DFT results

Calculations on LiMoN2 [P63/mmc] with DFT-r2SCAN yield a density of 5.73 g/cm³, a cohesive energy of 4.84 eV/atom and a states at Fermi level of 0.62 per eV per atom.
Calculations on zinc-blende FeN with DFT-PBEsol (remark: without LO-TO splitting) yield a top optical phonon of 661 cm⁻¹.
Experimentally, ScAuSn (F-43m) has a thermal conductivity of 11 W/(m K) (polycrystal, 295 K, less the electrons' part, flash diffusivity with Dulong-Petit heat capacity). Calculations on half-Heusler ScAuSn [No. 216] with DFT-PBEsol yield a lowest optical phonon at the zone centre (negative if imaginary) of 153.1 cm⁻¹, a mean lattice thermal conductivity at 300 K of 11.26 W/(m K) and a mean lattice thermal conductivity at 300 K with a single isotope of each element of 11.37 W/(m K).
Calculations on ZrTi3Si3Ge [No. 6] (-0.75% biaxial strain in the (010) plane) with DFT-PBE yield a calculated band gap of 0.00 eV.
Calculations on BaAu2 [No. 191] with DFT-r2SCAN yield an energy of formation of -0.82 eV per atom.
Calculations on BaPtH6 [No. 166] (temperature: 600, doping: 21) with a relaxation time of 10 fs in r²SCAN with spin-orbit coupling yield a peak power factor with electrons at 600 K for 10 fs of 55.8 μW/(cm K²) and a peak power factor with holes at 600 K for 10 fs of 33.5 μW/(cm K²).
With r²SCAN+rVV10, we obtain for RbCaI3 [No. 62] a density-of-states mass of the electrons of 1.00 mₑ, an electron mass in the lightest direction of 0.39 mₑ, an electron mass in the heaviest direction of 3.65 mₑ, an electrons' distance to the next band at their edge of 0.09 eV, a density-of-states mass of the holes of 1.39 mₑ and a hole mass in the lightest direction of 0.83 mₑ.
Calculations on Sc2Ni2Si [No. 43] with DFT-r2SCAN yield a volume of 15.4 Å³ per atom.
Calculations on antiperovskite Y3TlC [Pm-3m] with DFT-r2SCAN yield an energy of formation of -0.63 eV per atom.
With r²SCAN+U, we obtain for Na2Ni3O6 [No. 12] an energy of formation of -1.23 eV per atom.
With DFT-HSE06, we obtain for GeSb2Se4 [No. 160] (remark: doubtful: the step to a band edge, which was taken from another method's bands, may not hold here) a calculated smallest direct gap of 0.289 eV.
Calculations on MgAuSb [F-43m] with PET-OMAD-S (machine-learned potential) yield a volume of 22.4 Å³ per atom.